Calculated properties

HfTiCo2B6 (C2/m) | r2SCAN | volume 8.6 Å³/atom
Ti3SiC (Pm-3m) | OFR2 | volume 13.8 Å³/atom
InGaSe (Cmcm) | r²SCAN+rVV10 | volume 24.9 Å³/atom
RbK2Cu3AsP (R3m) | r²SCAN+D4 | volume 24.0 Å³/atom
Si4C3Ge (Pmm2), (001)-plane biaxial strain: +2% | r2SCAN | volume 12.6 Å³/atom
La4ThPo5 (I4/m) | r2SCAN | volume 36.1 Å³/atom
Ti7Mo6 (R-3m), (0001)-plane biaxial strain: +1.5% | PBEsol | volume 16.5 Å³/atom
Nb2AsP (Cm) | SevenNet-0 (machine-learned potential) | volume 17.2 Å³/atom
Mn3Pd12In (P4/mmm) | r2SCAN | volume 15.1 Å³/atom
Ti4Fe3Ru (P4/mmm) | r2SCAN | volume 13.2 Å³/atom
LaPdO3 (Pnma) | r2SCAN | volume 13.0 Å³/atom; vs experiment: volume 12.86 Å³/atom (diffraction)
Rb2NaAuO (P4/mmm) | SOGGA11 | volume 39.7 Å³/atom
Ba2Hg5In (Pmmn) | r2SCAN | volume 30.8 Å³/atom
C40 vanadium disilicide | r2SCAN | volume 12.5 Å³/atom; vs experiment: volume 12.82 Å³/atom (diffraction)
MgYZn2In (I-4m2) | r2SCAN | volume 20.8 Å³/atom
ZrPtSe2Te2 (P3m1) | LDA | volume 23.5 Å³/atom
LiLuNiPb (F-43m) | PBEsol | volume 16.9 Å³/atom
Ba2PdNiSb2 (P-6m2), (0001)-plane biaxial strain: +2.4% | r2SCAN | volume 30.2 Å³/atom
NaMoSi2O6 (P-1) | r2SCAN | volume 11.0 Å³/atom
CsPdTe (C2/m) | r²SCAN+rVV10 | volume 35.2 Å³/atom
TlAgPbAs2S5 (P-1) | r²SCAN+rVV10 | volume 23.8 Å³/atom
Cu5TeS4 (R-3m) | r²SCAN+rVV10 | volume 17.9 Å³/atom
NaCaYF6 (P3) | r2SCAN | volume 12.1 Å³/atom
Ca2NiRhO6 (P2_1/c) | r²SCAN+U | volume 11.2 Å³/atom